Co₂ZrP₂ [P3̄m1, #164] was studied in r2SCAN, where its atomic volume equals 13.9 Å3/atom.
In experiments on HgSO4 (Pmn21), the volume is 12.65 Å³/atom (diffraction). Within revPBE, mercuric sulfate (HgSO₄) [Pmn2₁, #31] (remark: it relaxed far from the starting structure) is found to have an atomic volume of 18.6 Å3/atom.
Within r2SCAN+D3(BJ), Zn₃NF₃ [Pm3̄m, #221] is found to have an atomic volume of 10.9 Å3/atom.
Within r2SCAN, IrAuS₂ [R3̄m, #166] is found to have an atomic volume of 19.2 Å3/atom.